| Compound | Space group | Method | Remark | Result | expt. |
|---|---|---|---|---|---|
| tetragonal CeB2C2 | P4/mbm | r²SCAN | the magnetic order is undecided | site magnetic moment (max.) 0.86 Bohr magnetons; net magnetization 0.00 T; magnitude of the spin polarization at the Fermi level 0.00 %; ferromagnetic stabilization energy relative to the lowest competing magnetic order -1 meV per magnetic atom | ordered moment 1.5 μB (for Ce, 4.7 K, neutron powder diffraction) |
| cubic Mg3Co4Al8 | Fm-3m | r²SCAN | - | site magnetic moment (max.) 1.62 Bohr magnetons; net magnetization 0.01 T; magnitude of the spin polarization at the Fermi level 14 %; ferromagnetic stabilization energy relative to the lowest competing magnetic order 20 meV per magnetic atom | - |
| monoclinic AgMn3Cl8 | C2/m | r2SCAN+rVV10 | the magnetic order is undecided | site magnetic moment (max.) 4.42 Bohr magnetons; net magnetization 0.60 T; ferromagnetic stabilization energy relative to the lowest competing magnetic order 2 meV per magnetic atom | - |
| GdMg11AlSi11O36 | Pm | r²SCAN | the magnetic order is undecided | site magnetic moment (max.) 6.82 Bohr magnetons; net magnetization 0.16 T; ferromagnetic stabilization energy relative to the lowest competing magnetic order 0.0 meV per magnetic atom | - |